Simulation summary

1. shandite-type Ni3Sn2S2 (R-3m): MACE-MPA-0 (machine-learned potential) volume 16.4 Å³ per atom [expt.: volume = 16.25 Å³/atom (diffraction)]
2. CdF₂ (P4₂/mnm): HSE06 volume 15.5 Å³ per atom [expt.: CdF2 (Fm-3m): volume = 13.03 Å³/atom (diffraction)]
3. calcite CCaO₃: optB88-vdW volume 12.4 Å³ per atom [expt.: volume = 12.27 Å³/atom (diffraction)]
4. BaO₃Ti (Amm2): r²SCAN+rVV10 volume 12.8 Å³ per atom [expt.: volume = 12.85 Å³/atom (diffraction)]
5. AlO₄V (P-1): r²SCAN volume 11.8 Å³ per atom
6. CsLu₂Se₆ (Immm): r²SCAN+rVV10 volume 27.7 Å³ per atom
7. Li7Ti2Al3 (P4mm): r²SCAN volume 17.3 Å³ per atom
8. K₂N₄O₃ (Amm2): r²SCAN volume 15.6 Å³ per atom